Laboratory data

According to lab measurements, La2Ni7 (Ce2Ni7 type, P63/mmc, Z = 4) has a unit cell volume of 549 Å³.

According to lab measurements, NbMnP (orthorhombic Pnma, Pnma, 12 atoms per cell, 9 K, Pnma setting, diffraction) has a unit cell volume of 157.3 Å³.

According to lab measurements, MnPt (P4/mmm, 2 atoms per cell, diffraction) has a unit cell volume of 29.31 Å³.

In the laboratory, LaCrO3 (orthorhombic GdFeO3-type perovskite, Pnma, Z = 4, 300 K, Pnma setting, powder XRD) shows a unit cell volume of 234.5 Å³.